r2SCAN gives hexagonal ZrAuIn (P6₃mc, #186) a minimum gold–indium bond distance d_min of 2.73 angstrom and a minimum zirconium–gold bond distance d_min of 2.89 angstrom.
r2SCAN+U gives Hg2NiPoO6 (R-3) a DOS(E_F) of 0.020 per eV per atom.
HSE06 + SOC predicts that holes in InAlSb2 (P-4m2) has a Seebeck coefficient α for a doping density of 1e+18/cm³ at 900 K of 566 μV K⁻¹, a Seebeck coefficient α for a doping density of 1e+19/cm³ at 900 K of 377 μV K⁻¹, a Seebeck coefficient α for a doping density of 1e+20/cm³ at 900 K of 199 μV K⁻¹ and a Seebeck coefficient α for a doping density of 1e+21/cm³ at 900 K of 78 μV K⁻¹.
r2SCAN with HSE06 band edges predicts that a Sn antisite on the Pt site (Sn_{Pt}) in monoclinic Ca₂PtSnO₆ (P2₁/c, #14) (remark: Its formation energy is below zero at every Fermi level, so either the crystal takes up this defect in bulk, or a competing phase that would limit it isn't listed) has a (0/+) thermodynamic transition level above the valence band edge of 0.11 eV and a (0/+) thermodynamic transition level below the conduction band edge of 2.65 eV.
r2SCAN gives crystalline Ru3Hf on amorphous HfO2 (remark: a learned potential made the glass) a vacuum work function of the electrode cleaved from the insulator of 4.103 eV and an unrelaxed W_sep of 3.081 J m-2.
r2SCAN predicts that SrCu4Au3O12 (Im-3) has a theoretical electronic band gap of 0.00 eV.
LDA predicts that a neutral Ca vacancy in Ca2Cu3ZnGe4 (P-4m2) (30-atom cell, from the pure elements) (remark: doubtful: it includes the strain energy of another functional's geometry) has a ΔE_f of 4.29 eV.
r2SCAN predicts that ScHf2Ga9 (P4/mmm) has a worst-axis resistivity scaling figure of merit ρ_0 × λ of 12.9 ×10⁻¹⁶ Ω m².
r2SCAN gives rhombohedral Li₆TeO₆ (R-3, #148) a principal component of the electric field gradient at the lithium site of -0.168 ×10²¹ V/m², an electric field gradient asymmetry η at the lithium nucleus of 0.29, a size of the Li NMR quadrupolar coupling C_Q of 0.162 MHz, a highest ν_NQR(Li) of 0.082 MHz, a principal component of the electric field gradient at the tellurium site of 0.92 ×10²¹ V/m² and an electric field gradient asymmetry η at the tellurium nucleus of 0.00.
r2SCAN+rVV10 gives rhombohedral K₂Mg(CO₃)₂ (R-3m, #166) a K_0 of 70 GPa. Measurements on it find a bulk modulus of 57 GPa (single crystal, synchrotron single-crystal XRD in a diamond-anvil cell).
the study of a defect (r2SCAN, against HSE06's band edges) predicts that the O vacancy (V_{O}) in hexagonal BaTiO₃ has a defect formation energy at mid-gap under the most favorable growth conditions of -3.62 eV.
r2SCAN+U+rVV10 gives monoclinic NaFeCl₃ (P2₁/m, #11) a theoretical electronic band gap of 3.26 eV.
HSE06 gives tetragonal AgNa₂VSe₄ (I-42m, #121) a CBM effective mass of 1.35 mₑ.
r2SCAN+DMFT at 600 K with a fixed double counting, paramagnetic gives cubic Mn₆FeGaN₂ (Fm-3m, #225) an energy gap from paramagnetic DMFT of 0.0 eV, a maximum instantaneous local moment along a single axis (DMFT) of 3.06 μB and a max. long-lived local moment m_z (DMFT, PM phase) of 2.60 μB.
r2SCAN + SOC gives electrons in Cu2HgSnS4 (I-42m) (remark: The undoped crystal's own electrons and holes change the coefficient by 10 μV/K or more up to 10¹⁸ per cm³ at 300 K, up to 10¹⁹ at 600 K and up to 10¹⁹ at 900 K, and the second set's often at heavier doping and lower temperature too. Those values hang on the gap, and on giving electrons and holes the same relaxation time. r2SCAN usually makes a gap too narrow. HSE06 gives these bands a gap of 0.70 eV) a Seebeck coefficient α for a doping density of 1e+18/cm³ at 600 K of -56 μV K⁻¹, a Seebeck coefficient α for a doping density of 1e+19/cm³ at 600 K of -83 μV K⁻¹ and a Seebeck coefficient α for a doping density of 1e+20/cm³ at 600 K of -64 μV K⁻¹.
LDA gives Li2MgCd (Fm-3m) (on the lattice of Li2MgIn) a density of states within about 0.2 eV of the Fermi energy of 0.344 states/eV per atom and an average v_F of 9.783 10⁵ m/s.
r2SCAN+rVV10 predicts that monoclinic La₄RhPTe₂ (P2/m, #10) has a mean Bader effective charge Q_B of La of 1.55 e, a mean Bader effective charge Q_B of Rh of -1.80 e, a mean Bader effective charge Q_B of P of -1.81 e and a mean Bader effective charge Q_B of Te of -1.30 e.
WC gives ZnScTlSSe3 (P1) a theoretical electronic band gap of 0.97 eV.
r2SCAN+rVV10 with HSE06 band edges gives Te on As's site in BaGa2As2 (P21/c) (site 4e at 0.24 0.68 0.05) (remark: further charges may be stable) a ZPL position for hole capture by a center of charge -1 of 1.50 eV, a lattice relaxation energy for hole capture by the -1 charge state of 0.33 eV, an avg. phonon energy (h⁺ capture at q = -1) of 15 meV, a S (Huang–Rhys, lower bound) for h⁺ capture at q = -1 of 21.7, a classical nonradiative hole-trapping barrier (defect charge -1 before capture) of 1.01 eV and a free-to-bound emission peak (radiative hole capture, initial q = -1) of 1.16 eV.
r2SCAN+U predicts that tetragonal NiRhO₄ (I4₁md, #109) has a Bader volume averaged over Ni sites of 7.4 Å³, a Bader volume averaged over Rh sites of 10.0 Å³ and a Bader volume averaged over O sites of 10.4 Å³.
r2SCAN+rVV10 gives K2Cr2TiTe6 (C2/m) a Te 5s orbital occupancy per atom of 1.8, a barycentre of the filled part of the Te 5s band referenced to the Fermi energy of -11.37 eV, a Te 5p orbital occupancy per atom of 4.6 and a barycentre of the filled part of the Te 5p band referenced to the Fermi energy of -2.96 eV.
r2SCAN gives monoclinic YBiO₄ (P2/c, #13) a c_v at 298 K of 0.328 J/g·K.
r2SCAN gives Ni4Ir2GaSi (P-4m2) a m(Ir) of 0.28 μB.
r2SCAN gives Sr2BiAlS5 (Cmc21) an elastic stiffness C44 of 21.2 GPa, an elastic stiffness C55 of 36.8 GPa and an elastic stiffness C66 of 29.6 GPa.
r2SCAN gives Ti8ON4 (P-4m2) a superconducting Tc (mu* = 0.10) of 8.1 K and a superconducting Tc (mu* = 0.16) of 4.0 K.
r2SCAN predicts that cubic Ra₂PuSnO₆ (Fm-3m, #225) has a distance to the convex hull of 0.0 meV/atom, a cohesion energy of 5.49 eV/atom, a D_calc of 9.49 g/cm³ and a SOC-corrected formation energy of -2.863 eV/atom.
PBEsol predicts that NiAs-type VP (P6₃/mmc, #194) (initial structure: NiAs type) has an electron-phonon resistivity at 300 K of 30.6 micro-ohm cm.
HSE06 predicts that hexagonal CrFeP (P-62m, #189) has a theoretical electronic band gap of 0.00 eV.
r2SCAN-L gives AlB2-type TiB2 (P6/mmm) (+1.2% biaxial strain in the (10-10) plane) a V/N of 8.7 Å³ per atom. In the lab, unstrained TiB2 (P6/mmm) shows a volume of 8.55 Å³/atom (diffraction).
PET-OMat-S (machine-learned potential) gives orthorhombic Y₂Cu₂In (Immm, #71) a lowest zone-center optical phonon frequency (negative if imaginary) of 95.08 cm⁻¹.
r2SCAN predicts that the (0001) surface of YbCuSi (P63/mmc) (ending in CuSi over Yb) has a work function Φ of 4.89 eV.
r2SCAN gives tetragonal Na₂YbGeO₄ (I-42m, #121) (T = 600 K) a frequency at 50% cumulative lattice thermal conductivity for 100 nm grains of 61 cm⁻¹ and a frequency at 90% cumulative lattice thermal conductivity for 100 nm grains of 179 cm⁻¹.